First-principles data

HSEsol predicts that MgMnRh2 (No. 166) has a density of states within about 0.4 eV of the Fermi level of 0.346 states/eV per atom and a largest spin moment on one atom of 4.210 μB. r²SCAN+rVV10 predicts that Be2TeSe (No. 122) has a magnetic moment of 0.00 μB/atom. r²SCAN+U gives Ni2MnSnO6 (No. 146) a mean Bader charge (Ni) of 1.32 e, a mean Bader charge (Mn) of 2.03 e, a mean Bader charge (Sn) of 2.56 e and a mean Bader charge (O) of -1.21 e. PET-OMat-S (machine-learned potential) predicts that ZrNb3C3 (No. 160) (remark: without LO-TO splitting) has a highest zone-center phonon of 634 cm-1. DFT-HSE06 predicts that La3Ga5SnO14(10-10) surface (No. 150) (terminated by Ga over O, from the bulk band edges) has a surface electron affinity of 3.58 eV. PET-OMat-S (machine-learned potential) predicts that fcc Cu (+1% biaxial strain in the (110) plane) has an energy relative to the unstrained cell of 1.765 meV/atom and a mean in-plane stress, positive in tension of 2.374 GPa. MS1 predicts that K2AuH (No. 166) has a volume of 30.9 Å³/atom. DFT-r2SCAN predicts that Mg6CuAg (No. 139) has a resistivity times mean free path along worst axis of 12.9 ×10⁻¹⁶ Ω m². DFT-r2SCAN predicts that Hf4S (No. 13) has an interband ε2 (0.5 eV) of 26, an interband ε2 (0.75 eV) of 28, an interband ε2 (1 eV) of 25, an interband ε2 (1.25 eV) of 25, an interband ε2 (1.5 eV) of 27 and an interband ε2 (2 eV) of 23. DFT-r2SCAN gives LiAgPb2F6 (R-3) a field gradient Vzz (Pb) of -16.5 ×10²¹ V/m², a field gradient's asymmetry (Pb) of 0.00, a field gradient Vzz (F) of 2.99 ×10²¹ V/m² and a field gradient's asymmetry (F) of 0.50. r²SCAN+rVV10 gives AgGaAl2 (R-3m) a plasma frequency along a of 9.85 eV, a plasma frequency along b of 9.85 eV, a plasma frequency along c of 7.65 eV and a highest plasma frequency of any direction of 9.85 eV. r²SCAN+rVV10 with HSE06 band edges predicts that P42/mnm TiO2(100) on P-4m2 AlGaAs2(001) [zincblende (100)] has a valence offset (film less substrate) of -2.60 eV and a conduction offset (film less substrate) of -0.980 eV. DFT-r2SCAN predicts that protoenstatite (MgSiO3) has a bulk modulus of 117 GPa. When MgSiO3 (Pbcn) is measured, the bulk modulus is 112 GPa (protoenstatite). DFT-PBEsol predicts that Zn2SnGeP4 (No. 82) (+1.2% shear strain between [100] and [001]) (remark: doubtful) has a mean electronic relative permittivity of 12.42 and a long-wavelength refractive index (mean over directions) of 3.525. r²SCAN+rVV10 gives C2/m CuAl(001) on Pnma BiCuS2(001) a shortest distance across of 2.24 Å. r²SCAN with HSE06 band edges gives a substitutional Be impurity at the B site (BeB) in BaGa(BO3)F2 (No. 176) a unpaired electrons (charge +1) of 2, a unpaired electrons (charge 0) of 1 and a unpaired electrons (charge -1) of 0.00. DFT-r2SCAN predicts that WCr2Rh9 (R3m) (remark: metallic, and in good metals electrons carry most of the heat) has a bulk over shear modulus of 1.88, a longitudinal sound speed of 6.00 km/s, a transverse sound speed of 3.35 km/s, a mean sound speed of 3.73 km/s, a Debye temperature of 463 K and a minimum lattice thermal conductivity of 1.2 W/(m K). DFT-r2SCAN gives Sr2ScOsO6 double perovskite a largest spin moment within a sphere of 1.32 μB, a mean spin splitting in the top 1 eV of filled states of 0.006 eV, a mean spin splitting in the bottom 1 eV of empty states of 0.005 eV and a best other order less best altermagnet of -3.0 meV per magnetic atom. As measured, it has an ordered moment of 1.6 μB (powder, for Os, neutron diffraction). DFT-PBEsol predicts that Ca2Fe2N3 (No. 12) (-2.4% uniaxial strain along [010], other dimensions held) has a density of states within about 0.2 eV of the Fermi level of 0.579 states/eV per atom, an energy relative to the unstrained cell of 4.614 meV/atom and a uniaxial stress, positive in tension of -5.043 GPa. r²SCAN+rVV10 predicts that La3FeSb (No. 221) has a shear modulus of 28.9 GPa, a Young's modulus of 74.6 GPa, a Poisson ratio of 0.29, a density of 7.05 g/cm³, a hydrostatic bulk modulus of 59.2 GPa and a universal anisotropy index of 0.83. r²SCAN with HSE06 band edges gives a largely disordered Ba3Re gate electrode on amorphous HfO2, interfacial oxygen 7 nm⁻² (remark: a learned potential made the glass; doubtful) a hole barrier of 4.52 eV. r²SCAN + SOC predicts that CrNi2Ir (No. 25) has an orbital moments (spins along c, Cr) of 0.057 μB. r²SCAN shifted to the HSE06 gap gives Fr2NaEuF6 (No. 225) a refractive index at long wavelengths of 1.48, an electronic permittivity of 2.20, a refractive index at 589 nm of 1.49, a Abbe number of 120, an onset of direct absorption at 1 per μm of 5.22 eV and a calculated onset above band gap of 0.07 eV. DFT-r2SCAN gives Cs2W2O7 (No. 14) a calculated least direct gap with spin-orbit coupling of 3.52 eV. DFT-r2SCAN gives ScRhAs(10-10) surface (No. 189) (terminated by ScRhAs over Rh) a work function of 4.14 eV. r²SCAN with HSE06 band edges predicts that a substitutional Mg impurity at the Y site (MgY) in YF3 (No. 176) (in the growth that favours it most) has a formation energy with Fermi level in mid gap of -0.62 eV. DFT-r2SCAN gives a neutral Ca vacancy defect (VCa) in garnet-type Ca3Sc2Ge3O12 (Ca-rich) a change of net moment of 0.0 μB. DFT-r2SCAN gives Y2Tc2O7 (No. 227) a magnetic moment of 0.00 μB/atom. DFT-r2SCAN gives Mn3Fe (No. 47) an interband ε2 (0.5 eV) of 34, an interband ε2 (0.75 eV) of 32, an interband ε2 (1 eV) of 30, an interband ε2 (1.25 eV) of 26, an interband ε2 (1.5 eV) of 27 and an interband ε2 (2 eV) of 22. r²SCAN+rVV10 gives TlPuS2 (No. 194) an electrons per atom (filled shells, S 3p) of 4.5 and a band centre from the valence band top (filled shells, S 3p) of -3.25 eV. DFT-HSE06 gives BaFeNpO5 (No. 15) a calculated band gap of 1.41 eV. r²SCAN+rVV10 gives cubic YSe (100)/tetragonal TiSb2 (110) a work of separation of 1.35 J/m², a shortest distance across of 2.97 Å and a contact potential of -2.27 eV.